zinc silicon nitride (ZnSiN2) [R-3m] (under biaxial strain of -1.6% in the (0001) plane) was studied in PET-OMAD-S (machine-learned potential), where its energy relative to the unstrained cell equals 8.342 meV/atom and its mean in-plane stress, positive in tension equals -10.08 GPa.

NaNCO [R3m] was studied in MS2, where its mean electron mass equals 0.63 electron masses.

Within r²SCAN+rVV10, CoCrO3 [R3c] is found to have a largest atomic moment of 2.34 μB, a magnetisation of 0.78 T and a lead of parallel spins over the best other order of 17 meV per magnetic atom.

Within HSE, wurtzite beryllium telluride is found to have a calculated band gap of 2.9 eV. Experiment gives BeTe (F-43m) a band gap of 2.8 eV.

Within r²SCANh, NaMgN [P4/nmm] is found to have an energy of formation of -0.4 eV per atom.

Cu [Fm-3m] (+1.6% biaxial strain in the (001) plane, other dimensions held) was studied in GGA-PBEsol, where its resistivity times mean free path, ρλ (in the basal plane) equals 6.639 10⁻¹⁶ Ω m², its resistivity times mean free path, ρλ (along c) equals 6.695 10⁻¹⁶ Ω m², its energy relative to the unstrained cell equals 5.981 meV/atom and its mean in-plane stress, positive in tension equals 5.087 GPa.

LiNi2P2 [I4/mmm] was studied in GGA-PBEsol, where its resistivity at 300 K equals 19 μΩ cm.

RhAl3 [Pm-3m] was studied in r²SCAN, where its resistivity at 300 K equals 12 μΩ cm.

Within PW91, HfRuN [P3m1] is found to have a density of states within about 0.2 eV of the Fermi level of 0.709 states/eV per atom and a mean Fermi velocity of 3.512 10⁵ m/s.

tetragonal plumbous oxide was studied in DD-r²SCANH with spin-orbit coupling, where its excess of the least direct gap over the band gap by DD-r2SCANH equals 1.22 eV.

ZrCoSb [F-43m] (with the lattice vectors of TiCoSb) was studied in WC, where its calculated smallest direct gap equals 1.831 eV.

MgZn2Se3 [I-4m2] was studied in GGA-PBEsol, where its elastic constant C13 equals 49.07 GPa, its elastic constant C33 equals 79.17 GPa, its elastic constant C44 equals 30.25 GPa, its Poisson's ratio (Hill average) equals 0.329, its longitudinal speed of sound in a polycrystal equals 4.396 km/s and its transverse speed of sound in a polycrystal equals 2.220 km/s.

delta-AuSn (under biaxial strain of +2% in the (11-20) plane) was studied in r²SCAN, where its calculated band gap equals 0.0 eV. When unstrained AuSn (B8_1, P63/mmc) is measured, the band gap is 0 eV (a metal, no gap).

Within PBE+D3(BJ), ordered Hg0.5Zn0.5S [R3m] (under biaxial strain of +2% in the (0001) plane) is found to have an energy relative to the unstrained cell of 4.996 meV/atom and a mean in-plane stress, positive in tension of 1.942 GPa.

Tl2HfI6 [P-3] was studied in r²SCAN+rVV10, where its density equals 6.19 g/cm³, its energy above competing phases equals 29 meV/atom and its cohesive energy equals 3.14 eV/atom.

Within r²SCAN, SrPtIn3 [I4mm] is found to have a coherence length without defects in r2SCAN of 1514 nm, a London penetration depth without defects in r2SCAN of 44 nm, a product of λ and the phonons' mean square energy of 51.1 meV² and a logarithmic mean energy of the phonons that couple in r2SCAN of 7.6 meV.

Within HSE, Ag2CdSiS4 [I-42m] is found to have a calculated band gap of 2.1 eV. When Ag2CdSiS4 (Pmn21) is measured, the band gap is 2.56 eV (powder, diffuse reflectance).

Within GGA-PBE, tetragonal scheelite BiVO4 [I41/a] is found to have a density of 6.84 g/cm³, an energy above competing phases of 23 meV/atom and a cohesive energy of 5.36 eV/atom. Measurements on BiVO4 (pucherite, Pbcn) find a density of 6.69 g/cm³.

Within GGA-PBE, Ga2AlSb3 [Imm2] is found to have a mean electron mass of 0.03 electron masses.

TiVCP [P-3m1] was studied in r²SCAN, where its density equals 5.01 g/cm³, its energy above competing phases equals -7 meV/atom, its cohesive energy equals 6.06 eV/atom and its states at Fermi level equals 0.26 per eV per atom.

Within r²SCAN with spin-orbit coupling, Hg3In2Se6 [C2] is found to have a share of the conduction edge's spins on one axis in r2SCAN of 72 %, a spin splitting at the conduction edge in r2SCAN of 1 meV, a share of the valence edge's spins on one axis in r2SCAN of 74 %, a spin splitting at the valence edge in r2SCAN of 0.000 meV and a split-off energy of the valence edge in r2SCAN of 0.315 eV.

Within r²SCAN with spin-orbit coupling, PbInSeBr [R3m] is found to have a spin splitting at the valence edge in r2SCAN of 0.000 meV, a Rashba coefficient of the valence edge in r2SCAN of 0.18 eV Å, a share of the valence edge's spins on one axis in r2SCAN of 50 %, an overall share of the valence edge's spins on one axis in r2SCAN of 50 % and a spin splitting at the conduction edge in r2SCAN of 80 meV.

Within r²SCAN, Na2Re2BAs2 [I4/mmm] is found to have a largest atomic moment of 0.15 μB, a magnetisation of 0.04 T, a size of the spin polarisation at Fermi level of 21 % and a lead of parallel spins over the best other order of 0.9 meV per magnetic atom.

YSc(PO4)2 [I-4m2] was studied in r²SCAN, where its density equals 3.98 g/cm³, its energy above competing phases equals 21 meV/atom and its cohesive energy equals 6.35 eV/atom.